Laboratory data

NiO (Fm-3m, 8 atoms per cell, single crystal) | measured | cell volume 72.83 Å³, or 9.10 Å³ per atom
Pr2P3H5O10 (P21/c, Z = 4, diffraction) | measured | cell volume 949.5 Å³, or 11.87 Å³ per atom
Mo3Si (Pm-3n, 8 atoms per cell) | measured | cell volume 116.9 Å³, or 14.62 Å³ per atom
Co (γ, fcc, Fm-3m, 4 atoms per cell, high-temperature phase) | measured | cell volume 44.36 Å³, or 11.09 Å³ per atom
Cu3Au (simple cubic, cP4, Pm-3m, Z = 1) | measured | cell volume 52.69 Å³, or 13.17 Å³ per atom
UOF4 (R3m, hexagonal axes, 54 atoms per cell, diffraction) | measured | cell volume 840.2 Å³, or 15.56 Å³ per atom
SnTaS2 (P63/mmc, 8 atoms per cell, 425 K) | measured | cell volume 165.4 Å³, or 20.68 Å³ per atom
Ba5Al5Pb (P-6m2, 11 atoms per cell, diffraction) | measured | cell volume 354.7 Å³, or 32.25 Å³ per atom
Cs2SnCl6 (Fm-3m, Z = 4, diffraction) | measured | cell volume 1108 Å³, or 30.78 Å³ per atom
YAl3(BO3)4 (huntite-type trigonal, R32, hexagonal axes, Z = 3, single crystal, 296 K, hexagonal setting, single-crystal X-ray diffraction) | measured | cell volume 540 Å³, or 9.00 Å³ per atom
Cu5H4C5Br13N (P-1, Z = 2, 295 K, diffraction) | measured | cell volume 1195 Å³, or 21.34 Å³ per atom
DyFe6Ge6 (Cmcm, Z = 4, single crystal, 250 K, single-crystal X-ray diffraction) | measured | cell volume 734.4 Å³, or 14.12 Å³ per atom
CuCrO2 (mcconnellite, R-3m, hexagonal axes, Z = 3, powder, microwave fired, XRD) | measured | cell volume 129.8 Å³, or 10.81 Å³ per atom
AuSe (C2/m, Z = 8, diffraction) | measured | cell volume 369.7 Å³, or 23.11 Å³ per atom
Sr2B5HO10 (P21/c, Z = 4, 293 K, diffraction) | measured | cell volume 773.1 Å³, or 10.74 Å³ per atom
Ce3PtIn11 (tetragonal Ce3PdIn11 type, P4/mmm, Z = 1, single crystal, single-crystal X-ray diffraction) | measured | cell volume 370.1 Å³, or 24.67 Å³ per atom